DFT results

formula & space group & method & G (polycrystalline average) [GPa] & Young's modulus of a randomly oriented polycrystal [GPa] & orientation-averaged Poisson's ratio & C11 [GPa] & C12 [GPa] & C13 [GPa] & experiment \\
\hline
Sr & Fm-3m & GGA-PBEsol & 7.27 & 18.3 & 0.258 & 15.5 & 11.2 & 11.2 & shear modulus = 6.03 GPa (α (A1), 298 K), Young's modulus = 15.69 GPa (polycrystal, 298 K), Poisson's ratio = 0.28 (fcc, polycrystal), C11 = 14.7 GPa (single crystal, 298 K), C12 = 12.04 GPa (from measured phonon spectra) \\